Formula	Symmetry	Method	Result	measured
Pt5TlP	P4/mmm	DFT-r2SCAN	formation energy -0.29 eV/atom	-
zinc-blende GaAs	F-43m	DFT-PBEsol	Poisson's ratio (Hill average) 0.246; Vickers hardness (empirical estimate) 6.495 GPa; longitudinal speed of sound in a polycrystal 4.912 km/s; transverse speed of sound in a polycrystal 2.850 km/s; elastic Debye temperature 332.6 K	Poisson's ratio 0.24, microindentation hardness 721 kgf/mm² (zinc blende, 20 g load, PMT-3 microhardness tester), longitudinal speed of sound 5.24 km/s, transverse speed of sound 3.35 km/s (300 K), Debye temperature 345 K (calorimetric, low-temperature T^3 limit of the heat capacity)
scheelite-type KTcO4	I4_1/a	r2SCAN, of the electrons alone, at long wavelengths	refractive index 1.647; birefringence 0.040	-
TlBi2Cl7	P-1	r2SCAN+rVV10	density 5.07 g/cm³; energy above competing phases -6 meV/atom; cohesive energy 2.91 eV/atom	-
RhIrAgCu	P3m1	DFT-PBEsol	lowest optical phonon at the zone centre (negative if imaginary) 57.50 cm⁻¹; resistivity from phonons at 300 K (in the basal plane) 11.73 μΩ cm; resistivity from phonons at 300 K (along c) 12.90 μΩ cm; electron-phonon coupling constant λ 0.296; electrons' mean free path at 300 K 7.272 nm	-
LiMnB4	P6/mmm	DFT-r2SCAN	formation energy -0.24 eV/atom	-
delafossite CuInO2	-	DFT-PBE	lattice constant a 3.347 Å; lattice constant c 17.48 Å; density 6.180 g/cm³; mean distance to the nearest neighbour 1.938 Å; shortest distance between two atoms 1.849 Å	a = 3.292, c = 17.388 Å (diffraction)
KNb3O6	P6_322	r2SCAN+rVV10	largest atomic moment 0.22 μB; magnetisation 0.00 T; lead of parallel spins over the best other order -47 meV per magnetic atom	-